DFT results

Calculations on Se4O9 (R-3, #148) with PBE0 yield a computed band gap of 3.50 eV. In the lab, unstrained InSe (P63/mmc) shows a band gap of 1.34 eV (single crystal, 17 K, optical absorption edge). Calculations on β-InSe (P63/mmc) (+1.2% shear strain between [1-100] and [11-20]) with HSE06+D3 yield a computed band gap of 1.27 eV. With PBEsol, we obtain for Y4ZnSi3 (P4/mmm, #123) (with the lattice vectors of Y4ZnGa3) a computed band gap of 0.00 eV. Experiment gives Zn3InGaO6 (amorphous) an optical gap of 2.95 eV (298 K, nominal target composition, film Zn content differs, Tauc plot). Calculations on Zn3InGaO6 (Cm, #8) with HSE06 yield a computed band gap of 2.71 eV. With HSE06, we obtain for Mg5Ir6Si (Immm) a computed band gap of 0.00 eV. With PBEsol, we obtain for NbMo3Ru4 (P-6m2) a computed band gap of 0.00 eV. Calculations on BaMg2Si2O7 (C2/c) with HSE06 yield a computed band gap of 6.47 eV. As measured, MoTe2 (1T', P21/m) has an optical gap of 0.06 eV (monolayer, mechanically exfoliated, approximate, FTIR absorption). Calculations on MoTe2 (molybdenum ditelluride) (P21/m, #11) with HSE06 yield a computed band gap of 0.00 eV. With B1WC, we obtain for CdAlPSe (R3m, #160) a computed band gap of 2.44 eV. With HSE06, we obtain for Cs7Ni4F15 (P21/c, #14) a computed band gap of 6.21 eV. Calculations on Rb3AuPo (P63/m, #176) with r²SCAN+rVV10 yield a computed band gap of 0.00 eV. Calculations on Ni5ZnGa2 (Cmmm, #65) with r2SCAN yield a computed band gap of 0.00 eV. With r²SCAN+rVV10, we obtain for Bi2Po2S (R-3m, #166) a computed band gap of 0.20 eV. Calculations on Mg2AgO6I (R3) (R3 order with 100% unlike pairs) with N12-SX yield a computed band gap of 2.26 eV. Calculations on L12 TiPd3 (Pm-3m, #221) (uniaxial strain ε = +1.5% along [111]) with HSE06 yield a computed band gap of 0.00 eV. Calculations on C20H14ClNO4 (P-1, #2) with HSE06 yield a computed band gap of 3.37 eV. With r²SCAN+U, we obtain for V3O4F2 (Pc, #7) a computed band gap of 0.45 eV. Calculations on Cu2GeSb2S6 (Cm, #8) with r²SCAN+rVV10 yield a computed band gap of 0.54 eV. With HSE06, we obtain for KTlCl4 (I41/a) (+1.5% biaxial strain in the (100) plane) a computed band gap of 3.84 eV. Calculations on BaMgGeS4 (Fdd2, #43) with HSE06 yield a computed band gap of 3.88 eV. With HSE06, we obtain for DySi3O (P-3m1, #164) (remark: 4f levels left out) a computed band gap of 1.10 eV. When Y1.5In0.5O3 (alloy, Ia-3) is measured, the band gap is 4.7 eV (film, UV-vis transmission). With HSE06, we obtain for Y3InO6 (Ia-3, #206) a computed band gap of 4.02 eV. Calculations on Li3YBi2S6 (C2/m, #12) with r2SCAN yield a computed band gap of 2.32 eV. When GaTe (C2/m) is measured, the band gap is 1.66 eV (298 K). Calculations on ε-GaTe (P-6m2) with HSE06 yield a computed band gap of 1.08 eV.